Computed values

r²SCAN+rVV10 run on Y4CuTeSe2 in No. 10 finished: optical dielectric constant (real part, 633 nm) = -0.40, imaginary part of the dielectric function at 633 nm = 7.2
r2SCAN run on LaScPd2Ga2 in P-3m1 finished: V/N = 20.1 Å3/atom
PET-MAD-S 1.6 (machine-learned potential) run on Al6P3AsSb2 in No. 156 (remark: without LO-TO splitting) finished: ω_max(Γ) = 447 cm-1
r2SCAN run on NiCu2Al3 in No. 65 finished: Ni 3d contribution to N(EF) in states per eV per Ni atom = 0.17, Cu 3d contribution to N(EF) in states per eV per Cu atom = 0.038, Al 3p contribution to N(EF) in states per eV per Al atom = 0.16
r²SCAN+rVV10 run on CdH10C8O12 in No. 2 finished: 2p orbital population per O atom (occupied states) = 4.8, O 2p-band center vs. VBM (occupied states) = -4.75 eV
r2SCAN run on Ta3SiN in Cmcm finished: interband imaginary permittivity ε″ at 3 eV = 19, interband imaginary permittivity ε″ at 5 eV = 11
r2SCAN run on Ba3Cu2Ga4 in No. 187 finished: average Bader charge of Ba = 1.20 e, average Bader charge of Cu = -0.59 e, average Bader charge of Ga = -0.60 e
r²SCAN+rVV10 run on K3GaS3 in No. 14 (remark: without LO-TO splitting) finished: ω_max(Γ) = 370 cm-1
r²SCAN+rVV10 run on Cr(110) on BaO-ended BaZrO3(001) (cubic perovskite structure) finished: vertical distance across the interface = 2.54 Å
r²SCAN shifted to the HSE06 gap run on NaNdP2S6 in P-1 (remark: 4f levels left out) finished: direct absorption edge (α = 1 μm⁻¹) = 3.72 eV, calculated E_onset − Eg = 0.14 eV, direct absorption edge (α = 10 μm⁻¹) = 4.18 eV, direct absorption coefficient at 589 nm = 0.00 per μm, theoretical maximum power conversion efficiency of a 0.5 μm thick solar cell from direct absorption = 0.5 %
r2SCAN run on Pb2Pt3O8 in R-3m finished: ρ = 9.73 g cm⁻³, ΔE vs. competing phases = 50 meV/atom, atomization energy per atom = 4.32 eV atom⁻¹
HSE06 run on double perovskite La2CuIrO6 in No. 2 finished: maximum absolute site-projected moment within Cu spheres = 0.75 μ_B, maximum absolute site-projected moment within Ir spheres = 0.54 μ_B; vs expt.: ordered moment = 0.69 μB (triclinic double perovskite, for Cu, 1.6 K, neutron powder diffraction), ordered moment = 0.45 μB (triclinic double perovskite, for Ir, 1.6 K, neutron powder diffraction)
HSE06 run on TiVO4 in No. 31 finished: high-frequency dielectric constant = 5.39, refractive index = 2.32, birefringence Δn = 0.143, below-gap reflectance = 0.158, electronic polarizability volume = 9.61 Å³ per formula unit
PBEsol run on AgZn2AlS2O2 in Fmm2 finished: B0 = 93 GPa
r2SCAN run on HoNiGa4 in Cmcm, (100) surface, no spin finished: vacuum work function = 4.25 eV
HSEsol+SOC run on Nb2PtNi in No. 123 finished: density of electronic states g(E) within roughly 0.2 eV on either side of the Fermi level = 0.494 states/eV per atom
r2SCAN run on BiNiON in P4/nmm finished: V/N = 13.5 Å3/atom
r2SCAN run on Ce2Rh3Be in No. 166 finished: total magnetic moment per atom = 0.19 μ_B/atom
r²SCAN+rVV10 run on CsAgCuCl4 in No. 11 finished: shortest Cu–Cl bond length = 2.20 Å, shortest Ag–Cl bond length = 2.51 Å, shortest Cs–Cl bond length = 3.30 Å
r²SCAN+U run on KTP-type potassium vanadyl phosphate finished: electron effective mass along the c axis = 2.4 mₑ, electron m* (∥ b) = 6.7 mₑ, electron mass parallel to the a-axis = 19 mₑ
r2SCAN run on (221) Ti2VGa surface in No. 63 finished: E_surf = 1.97 J m⁻²
r²SCAN+U run on Li4CuMn3(PO4)4 in No. 6 finished: Curie temperature = 41 K, T_MFA = 84 K, Curie-Weiss temperature θCW = -52 K, magnon energy bandwidth = 56 meV, spin-wave exchange stiffness D = 65 meV Å², exchange stiffness constant = 0.35 pJ/m
r²SCAN+U+rVV10 run on Co10Ge3O16 in No. 166 finished: B0 = 187 GPa
r2SCAN run on indium(III) phosphate in No. 62, at 600 K finished: 50% thermal conductivity accumulation frequency = 58 cm-1, 90% thermal conductivity accumulation frequency = 234 cm-1
r²SCAN shifted to the HSE06 gap + spin-orbit coupling run on Rb2KNaI4 in No. 10 finished: long-wavelength refractive index = 1.74, high-frequency dielectric constant = 3.03, real part of the complex refractive index at 589 nm = 1.78, birefringence Δn at long wavelengths = 0.004, refractive-index anisotropy at 589 nm = 0.004, Abbe no. = 25
PBEsol run on Ta2Ti2Ir3Rh in No. 69 (remark: without LO-TO splitting) finished: ω_max(Γ) = 269 cm-1
r2SCAN run on Hf3TiN5 in No. 8 finished: ρ = 9.89 g cm⁻³, ΔE vs. competing phases = 48 meV/atom, atomization energy per atom = 7.14 eV atom⁻¹, DOS at the Fermi level = 0.23 per eV per atom
r2SCAN run on (111) Pd3In7 surface in No. 229, terminated by In over Pd3In3 finished: vacuum work function = 3.95 eV
r²SCAN+rVV10 shifted to the HSE06 gap run on C9H8MnO6 in No. 4 finished: long-wavelength refractive index = 1.72, high-frequency dielectric constant = 2.96, real part of the complex refractive index at 589 nm = 1.76, birefringence Δn at long wavelengths = 0.140, refractive-index anisotropy at 589 nm = 0.141, Abbe no. = 28
r²SCAN+rVV10 run on film of Im-3m Nb (110) on C2/m Ga2O3 (100) (remark: this method failed a lab check: work of separation) finished: work of separation per unit area = 2.05 J m⁻²
BEEF-vdW run on Sr2Cu3InGe4 in No. 115, mercury on the indium site (Hg_In), 1 in 4 (remark: doubtful: it includes the strain energy of another functional's geometry) finished: energy of substitution = 0.58 eV
HSE06 run on sodium triniobate in No. 206 finished: V/N = 10.7 Å3/atom; vs expt.: NaNb3O8 (Pmmn): volume = 14.05 Å³/atom (diffraction)